{"formula": "Heusler AlNi2Cr", "xc": "r2SCAN", "volume per atom [Å³/atom]": 12.0}
{"formula": "cesium lead palladium chloride (CsPbPdCl6)", "sg": "#5", "xc": "r²SCAN+rVV10", "electron effective mass for density of states calculations [m0]": 9.0, "300 K effective density of conduction-band states NC [per cm³]": 6.8e+20, "energy of the next same-spin conduction band above the lowest conduction band [eV]": 0.27, "energy offset to the CBM of the other spin channel [eV]": 0.03, "valence-band hole effective mass [m0]": 23, "mh* (DOS) [m0]": 11}
{"formula": "barium tetragermanate-type BaSi4O9", "sg": "#150", "xc": "r2SCAN", "formation energy per atom [eV atom⁻¹]": -3.08}
{"formula": "C10H8N2", "sg": "#14", "case": "1.5 GPa", "xc": "PBEsol+D3(BJ)", "remark": "doubtful", "hole effective mass mh* harmonically averaged over directions [m0]": 3.416}
{"formula": "GeS2", "sg": "P42/nmc", "case": "Yb on Ge's site, in the growth that favours it most", "xc": "r²SCAN+rVV10 with HSE06 band edges", "remark": "further charges may be stable", "charge-state 0 formation energy (EF at the VB maximum) [eV]": 2.46, "charge-state -1 formation energy (EF at the VB maximum) [eV]": 3.18, "charge-state -2 formation energy (EF at the VB maximum) [eV]": 5.42}
{"formula": "potassium lead mercury oxide (K2PbHgO4)", "sg": "#10", "xc": "r2SCAN", "electron effective mass for density of states calculations [m0]": 0.36, "300 K effective density of conduction-band states NC [per cm³]": 5.5e+18, "energy offset of the second conduction band from the first [eV]": 2.73, "valence-band hole effective mass [m0]": 1.8, "mh* (DOS) [m0]": 2.6, "hole effective density of states (Nv) at 300 K [per cm³]": 1.1e+20}
{"formula": "cesium lithium neptunium iodide (Cs2LiNpI6)", "sg": "#166", "xc": "r²SCAN+U", "E_hull [meV per atom]": 7, "ρ_calc [g/cc]": 4.66}
{"formula": "Ag3VSeS3", "sg": "R3m", "case": "holes", "xc": "r²SCAN + SOC", "remark": "The undoped crystal's own electrons and holes change the coefficient by 10 μV/K or more up to 10¹⁸ per cm³ at 600 K and up to 10¹⁹ at 900 K, and the second set's often at heavier doping and lower temperature too. Those values hang on the gap, and on giving electrons and holes the same relaxation time. r2SCAN usually makes a gap too narrow. HSE06 gives these bands a gap of 1.67 eV", "Seebeck coefficient α for a doping density of 1e+18/cm³ at 600 K [uV/K]": 664, "Seebeck coefficient α for a doping density of 1e+19/cm³ at 600 K [uV/K]": 478, "Seebeck coefficient α for a doping density of 1e+20/cm³ at 600 K [uV/K]": 286, "Seebeck coefficient α for a doping density of 1e+21/cm³ at 600 K [uV/K]": 117}
{"formula": "Pt3SnS2Se6", "sg": "#6", "case": "2D slab, layer count 2", "xc": "rVV10", "cleavage energy Ecl [J m⁻²]": 0.45}
{"formula": "kamiokite (Mo3Fe2O8)", "xc": "LDA", "spin magnetic moment μS on the iron atom [Bohr magnetons]": 3.10, "spin magnetic moment μS on the molybdenum atom [Bohr magnetons]": 0.05, "experiment": "ordered moment 4.6 μB (for Fe, 4.2 K, neutron powder diffraction)"}
{"formula": "strontium iron ruthenium oxide (Sr4FeRuO8)", "sg": "#65", "case": "T/K = 600", "xc": "r²SCAN+U", "cutoff frequency for 50% of the phonon heat transport [1/cm]": 66, "cutoff frequency for 90% of the phonon heat transport [1/cm]": 317}
{"formula": "CaMgGe", "sg": "Pnma", "xc": "optB86b-vdW", "remark": "doubtful: it includes the strain energy of another functional's geometry", "formation energy per atom [eV atom⁻¹]": -0.63}
{"formula": "barium aluminum phosphide (Ba3Al3P5)", "sg": "#167", "xc": "r²SCAN and r²SCAN+rVV10", "high-frequency dielectric constant": 7.29, "ionic dielectric constant": 8.23, "refractive index (RI)": 2.70, "n_max − n_min": 0.026, "R (below Eg)": 0.211, "clamped-ion polarisability [Å³ per formula unit]": 48.1}
{"formula": "NbCo", "sg": "Cmcm", "xc": "r2SCAN", "calculated band gap [eV]": 0.00}
{"formula": "calciborite (CaB2O4)", "sg": "Pccn", "xc": "r2SCAN", "volume per atom [Å³/atom]": 10.3, "experiment": "volume 10.35 Å³/atom (diffraction)"}
{"formula": "Ca4Ta2O9", "sg": "P21/c", "case": "Tm on Ca's site, site 2d at 0.5 0 0.5, in the growth that favours it most", "xc": "r²SCAN with HSE06 band edges", "remark": "further charges may be stable", "charge-state +1 formation energy (EF at the VB maximum) [eV]": -4.42, "charge-state 0 formation energy (EF at the VB maximum) [eV]": 0.63}